Computed values

r2SCAN meta-GGA run on PuAl2Si2 [Imma, #74] finished: DOS at the Fermi level = 0.37 per eV per atom
r2SCAN meta-GGA run on Bi2Sn2Te5 [P-3m1, #164] finished: compression modulus = 24 GPa
r2SCAN meta-GGA run on Ti2In [I4/mmm, #139] finished: average Bader volume per Ti atom = 15.1 Å3, average Bader volume per In atom = 25.4 Å3
r2SCAN meta-GGA run on ScPd2AgGa2 [P-3m1, #164] finished: mean atomic volume = 16 Å³ per atom
r2SCAN meta-GGA run on CsRhF4 [P-1, #2] finished: elastic modulus c45 = 0.2 GPa, elastic modulus c46 = -1.6 GPa, elastic modulus c56 = 3.4 GPa
r2SCAN meta-GGA run on VFeAs2 [Pmc2_1, #26] finished: mean atomic volume = 16 Å³ per atom
r2SCAN meta-GGA run on Rb2TcH9 [P-62m, #189] finished: average Bader volume per Rb atom = 29.5 Å3, average Bader volume per Tc atom = 12.7 Å3, average Bader volume per H atom = 10.0 Å3
r²SCAN with HSE06 band edges run on Ga3AlO6 [P-1], Si on Ga's site, site 2i at 0.11 0.18 0.7 finished: (0/+) thermodynamic transition level above the valence band edge = 4.59 eV, (0/+) thermodynamic transition level below the conduction band edge = 0.04 eV
r2SCAN meta-GGA run on nordenskiöldine (CaSn(BO3)2) finished: calculated minimum direct band gap with spin-orbit coupling = 5.09 eV
r2SCAN meta-GGA run on SrLaSn2 [Pmc2_1, #26] finished: absolute value of the nuclear quadrupole coupling constant of lanthanum = 28.8 MHz, highest zero-field quadrupole resonance frequency of the La nuclei = 6.02 MHz
r2SCAN meta-GGA run on In3Ga4PAs6 [Cm, #8] finished: formation energy from the elements = -0.4 eV per atom
AM05 run on TiNi4Ga3 [I4/mmm, #139] finished: electronic DOS in a window of about ±0.2 eV centered on the Fermi energy = 0.383 states/eV per atom
r²SCAN+rVV10 run on AlInP2(100) [zincblende (110)] grown on AlGa3N4(010) [wurtzite (11-20)] finished: work of separation W_sep = 1.58 J/m2, minimum interfacial distance = 1.80 Å, interfacial dipole = 0.624 eV
r²SCAN+U run on Cs2VF4 [I4/mmm, #139] finished: largest sphere-integrated spin magnetic moment = 2.27 μ_B
r2SCAN meta-GGA run on LaAu4Al [Cmmm] finished: elastic modulus c44 = 29.4 GPa, elastic modulus c55 = 41.3 GPa, elastic modulus c66 = 32.7 GPa
optB86b-vdW run on Ta2Se [P4/nmm, #129] finished: mean atomic volume = 19 Å³ per atom [expt.: volume = 18.67 Å³/atom (diffraction)]